DFT results

Task: estimate the PET-MAD, harmonic, on a structure that the potential relaxed and DFT didn't result for ZrNbSi2 (P2_1/c, #14).
Answer: first phononic band gap edge ratio from a machine-learned interatomic potential (upper/lower, 1 when there is no gap) 1.03, vibrational zero-point energy calculated with a machine learning force field 44.4 meV/atom and vibrational entropy at 298 K by a learned potential 100.0 J/(mol K)

As measured, NdFeO3 (Pnma) has a standard entropy of 123.9 J/(mol K) (298.15 K).
Q: What does a learned potential, harmonic, on a structure that the potential relaxed and DFT didn't give for neodymium orthoferrite (NdFeO3) (Pnma, #62)?
A: The first phononic band gap edge ratio from a machine-learned interatomic potential (upper/lower, 1 when there is no gap) is 1, the vibrational zero-point energy calculated with a machine learning force field is 59.5 meV/atom and the vibrational entropy at 298 K by a learned potential is 104.0 J/(mol K).

Task: estimate the a learned potential, harmonic, on a structure that the potential relaxed and DFT didn't result for Ba2Nb2O7 (Ima2, #46).
Answer: first phononic band gap edge ratio from a machine-learned interatomic potential (upper/lower, 1 when there is no gap) 1.06, vibrational zero-point energy calculated with a machine learning force field 60.9 meV/atom and vibrational entropy at 298 K by a learned potential 249 J/(mol K)

Q: What does a learned potential, harmonic, on a structure that the potential relaxed and DFT didn't give for trifluorosulfonium tetrafluoroborate ((SF3)(BF4)) (R3m, #160)?
A: The first phononic band gap edge ratio from a machine-learned interatomic potential (upper/lower, 1 when there is no gap) is 1.21, the vibrational zero-point energy calculated with a machine learning force field is 81.4 meV/atom and the vibrational entropy at 298 K by a learned potential is 217.8 J/(mol K).

Q: What does PET-MAD, harmonic, on a structure that the potential relaxed and DFT didn't give for ZnHfO3 (Pc, #7)?
A: The first phononic band gap edge ratio from a machine-learned interatomic potential (upper/lower, 1 when there is no gap) is 1, the vibrational zero-point energy calculated with a machine learning force field is 64.8 meV/atom and the vibrational entropy at 298 K by a learned potential is 100.5 J/(mol K).

Q: What does a learned potential, harmonic, on a structure that the potential relaxed and DFT didn't give for Ba2S3 (I4_1md, #109)?
A: The first phononic band gap edge ratio from a machine-learned interatomic potential (upper/lower, 1 when there is no gap) is 1.03, the vibrational zero-point energy calculated with a machine learning force field is 29.4 meV/atom and the vibrational entropy at 298 K by a learned potential is 189.0 J/(mol K).

Q: What does PET-MAD, harmonic, on a structure that the potential relaxed and DFT didn't give for Bi2GeSe5 (P2_1/c, #14)?
A: The first phononic band gap edge ratio from a machine-learned interatomic potential (upper/lower, 1 when there is no gap) is 1.08, the vibrational zero-point energy calculated with a machine learning force field is 22.0 meV/atom and the vibrational entropy at 298 K by a learned potential is 356.0 J/(mol K).

Task: estimate the a learned potential, harmonic, on a structure that the potential relaxed and DFT didn't result for copper niobate (CuNb2O6) (P2_1/c, #14) (element: Cu).
Answer: first phononic band gap edge ratio from a machine-learned interatomic potential (upper/lower, 1 when there is no gap) 1.03, vibrational zero-point energy calculated with a machine learning force field 69.0 meV/atom, vibrational entropy at 298 K by a learned potential 170.1 J/(mol K) and MLIP-predicted mean copper phonon frequency 189 cm⁻¹